First-principles data

Crystal & Symmetry & System & Method & Remark & net magnetization [μB per atom] & expt. \\
\hline
Tutton salt (NH$_4$)$_2$Fe(SO$_4$)$_2$·6H$_2$O & - & - & r²SCAN+U+rVV10 & - & 0.1 & - \\
PtIrTe3 & R-3m & - & r²SCAN+D4 & - & 0.0 & - \\
C40 VSi2 & P6422 & - & revPBE & - & 0.0 & - \\
Zr$_4$CN & I4$_1$md & - & r²SCAN & - & 0.0 & - \\
Y2BiScS6 & Ibca & - & r²SCAN & - & 0.0 & - \\
PbYTaO6 & P21/c & - & r²SCAN & - & 0.0 & - \\
YHO & Pnma & - & r²SCAN & - & 0.0 & - \\
ordered Sn$_{0.75}$Ge$_{0.25}$O$_2$ & Immm & - & r²SCAN & - & 0.0 & - \\
FGT (Fe$_3$GeTe$_2$) & P6$_3$/mmc & - & optB88-vdW & - & 1.0 & saturation moment per atom = 0.7391 μB (2 K, vibrating-sample magnetometry) \\
Zr2VNi & P4/mmm & - & r²SCAN & - & 0.0 & - \\
La$_5$Pb$_3$Ge & P6$_3$/mcm & - & r²SCAN & - & 0.0 & - \\
CoMn & Pm-3m & - & PBEsol & - & 2.0 & - \\
Cr$_8$Ru$_{16}$CuAl$_7$ & Fm$\bar{3}$m & - & r²SCAN & the magnetic order is undecided & 0.0 & - \\
CrNiP & Pnma & - & r²SCAN & - & 1.0 & saturation moment per atom = 0.272 μB (polycrystal, 4.2 K, SQUID magnetometry) \\
La$_2$Co$_2$Si$_2$C & C2/m & - & r²SCAN & - & 0.0 & - \\
wolframite-type manganese molybdate & - & - & PBEsol & not the ground state & 0.8 & - \\
ScCo (110) surface & Pm$\bar{3}$m & 6.5 Å thick & r²SCAN+rVV10 & doubtful & 0.4 & - \\
Sc3Se4 & R-3m & - & r²SCAN & - & 0.0 & - \\
Sc5MgIn6 & Immm & - & r²SCAN & - & 0.0 & - \\
Ti$_5$Co$_4$Ni & P4/mmm & - & r²SCAN & - & 0.0 & - \\
uranium dialuminide (UAl$_2$) & Fd$\bar{3}$m & - & r²SCAN & - & 1.0 & - \\
CdZnSn2Sb4 & P-42c & - & r²SCAN+rVV10 & - & 0.0 & - \\
Sc$_4$Zr$_3$Ta$_4$C$_8$ & C2/m & - & r²SCAN & - & 0.0 & - \\
RbMnInI$_4$ & P2$_1$/m & - & r²SCAN+U+rVV10 & - & 0.0 & - \\